DFT results

Q: What does r2SCAN meta-GGA give for MgZr2Au6 [C2/m]?
A: The average atomic basin volume of magnesium from Bader analysis is 5.7 Å³, the average atomic basin volume of zirconium from Bader analysis is 13.2 Å³ and the average atomic basin volume of gold from Bader analysis is 22.4 Å³.

Q: What does HSE06+D3 give for Ga12PoS11 [P1]?
A: The crystal density is 4.44 g cm⁻³ and the formation energy ΔEcp relative to the most competing phases is 18 meV/atom.

Q: What does r2SCAN meta-GGA give for Na2BaTiO4 [I-42m]?
A: The electron effective mass is 0.71 mₑ.

Task: estimate the r2SCAN with spin–orbit coupling result for holes in La2O2(CO3) [Ama2].
Answer: Seebeck coefficient α for a doping density of 1e+18/cm³ at 900 K 795 μV/K, Seebeck coefficient α for a doping density of 1e+19/cm³ at 900 K 597 μV/K, Seebeck coefficient α for a doping density of 1e+20/cm³ at 900 K 399 μV/K and Seebeck coefficient α for a doping density of 1e+21/cm³ at 900 K 204 μV/K

Task: estimate the r2SCAN with HSE06 band edges result for the largely disordered Ca3Hf/amorphous ZrO2 interface, with 2 O/nm² at the interface (remark: a learned potential made the glass; doubtful).
Answer: Schottky barrier Φp 4.432 eV

Q: What does r2SCAN meta-GGA give for Ba2CaGa2P4 [C2/m]?
A: The bandgap (r2SCAN, SOC not included) is 0.49 eV.

Task: estimate the r2SCAN meta-GGA result for MgAl2GeN4 [I-42m].
Answer: nitrogen electric field gradient (Vzz) 3.75 ×10²¹ V/m², EFG asymmetry parameter η at the N site 0.71, absolute value of the nuclear quadrupole coupling constant of nitrogen 1.85 MHz and N NQR frequency ν_NQR (highest line) 1.72 MHz

Q: What does r2SCAN meta-GGA give for Mo on an O-terminated diamond(110) substrate?
A: The interfacial energy σ is -0.90 J m⁻².

Task: estimate the HSEsol result for a thin (010)-oriented layer of Sr4RhAg (about 14 Å thick (on the ordered crystal's own axes), with Ca for the outermost Sr).
Answer: work function Φ 2.83 eV

Task: estimate the MS2 result for Ag2BiPO6 [C2/m] (remark: doubtful: it includes the strain energy of another functional's geometry).
Answer: formation enthalpy -1.12 eV per atom

Q: What does r2SCAN with HSE06's shift give for non-crystalline Si0.4Al0.38B0.22O1.3N0.266 (remark: a learned potential made the glass)?
A: The theoretical E_Tauc is 5.834 eV and the refractive index at a wavelength of 633 nm is 1.624.

Task: estimate the r2SCAN-L result for H_i⁰ in MoSi [P4/nmm] (32-atom cell, Mo-rich) (remark: doubtful: it includes the strain energy of another functional's geometry).
Answer: formation enthalpy 0.43 eV

Task: estimate the r2SCAN meta-GGA result for Er4SiTe3 [Cmmm].
Answer: width of the spectral range with hyperbolic behavior 0.00 eV, C* value in CIELAB colour space 4, L* colour parameter 63, CIELAB a* -2, b* value 4 and minimum plasma energy over polarizations 3.39 eV

Task: estimate the HSE06 with spin–orbit coupling result for NaBaP [P-62m].
Answer: Seebeck tensor component Saa at 900 K without doping -451 μV/K and intrinsic c-axis thermopower at 900 K -303 μV/K

Q: What does r2SCAN+U give for NaFeZr2F11 [C2/m]?
A: The sodium electric field gradient (Vzz) is 1.73 ×10²¹ V/m², the EFG asymmetry parameter η at the Na site is 0.21, the absolute value of the nuclear quadrupole coupling constant of sodium is 4.35 MHz, the Na NQR frequency ν_NQR (highest line) is 2.19 MHz, the iron electric field gradient (Vzz) is 19.3 ×10²¹ V/m² and the EFG asymmetry parameter η at the Fe site is 0.11.

Task: estimate the GGA-PBEsol result for SrTiN2 [P4/nmm].
Answer: theoretical energy band gap 0.72 eV
Experiment gives it a band gap of 1.63 eV (polycrystal, optical absorption edge).

Q: What does r2SCAN with spin–orbit coupling give for TaFeP [Pnma] (remark: The undoped crystal's own electrons and holes change the coefficient by 10 μV/K or more up to 10²¹ per cm³ at 300 K, up to 10²¹ at 600 K and up to 10²¹ at 900 K, and the second set's often at heavier doping and lower temperature too. Those values, of which some even have their sign reversed, hang on the overlap, and on giving electrons and holes the same relaxation time. r2SCAN can close a real gap. HSE06 gives these bands no gap)?
A: The intrinsic Seebeck coefficient at room temperature is -5 μV/K, the intrinsic Seebeck coefficient at 600 K is -6 μV/K and the intrinsic Seebeck coefficient at 900 K is -3 μV/K.

Task: estimate the r2SCAN+U result for CsFeGaF6 [Imma].
Answer: electron effective mass mn* (density of states) 0.52 mₑ, effective density of states in the conduction band at room temperature 9.4e+18 cm^-3, energy offset of the next same-spin conduction band 0.75 eV, m*_DOS,h 40 mₑ, effective density of states in the valence band at room temperature 6.2e+21 cm^-3 and ΔE to next VB (same spin) 1.96 eV

Q: What does r2SCAN+rVV10 shifted to the HSE06 gap give for C24H12F8I2N6O2 [P-1]?
A: The static index of refraction (electronic only) is 1.90, the electronic contribution to the dielectric constant is 3.60, the RI at 589 nm is 2.01, the long-wavelength refractive-index anisotropy is 0.431, the birefringence at 589 nm is 0.534 and the photon energy at which the direct absorption coefficient reaches 1 μm⁻¹ is 2.80 eV.

Q: What does r2SCAN meta-GGA give for VCr2C [Cmcm]?
A: The unscreened free-electron (Drude) plasma energy is 3.60 eV, the solar absorptance αs (opaque) is 38 %, the T_vis of a 10 nm film is 15 % and the absorptive part ε2 of the interband dielectric function averaged from 800 to 2500 nm is 56.

Task: estimate the HSE06 hybrid DFT result for BaB2C8 [Amm2].
Answer: theoretical smallest direct band-gap energy Eg,dir 0.27 eV, crystal density 2.86 g cm⁻³ and formation energy ΔEcp relative to the most competing phases 12 meV/atom

Task: estimate the r2SCAN with HSE06 band edges result for Cl_O in Ge(SO3)2 [P21/c] (site 4e at 0.3 0.72 0.59).
Answer: ZPL (h⁺ capture at q = 0) 2.63 eV, Franck-Condon shift dFC for capture of a hole by a center of charge 0 1.42 eV, mean phonon energy of the q → q + 1 hole-capture transition with q = 0 53 meV, S (Huang–Rhys, lower bound) for h⁺ capture at q = 0 26.9, classical barrier for nonradiative hole capture in charge state 0 0.26 eV and PL band maximum ħω_max for radiative capture of a VBM hole in charge state 0 1.21 eV

Q: What does r2SCAN meta-GGA give for NaPd2Ge2 [I4/mmm]?
A: The average QTAIM charge of Na is 0.84 e, the average QTAIM charge of Pd is -0.48 e and the average QTAIM charge of Ge is 0.07 e.

Q: What does r2SCAN meta-GGA give for ScTaPt4Ga2 [P-6m2] (on the lattice of ScTaNi4Ga2)?
A: The theoretical energy band gap is 0.00 eV.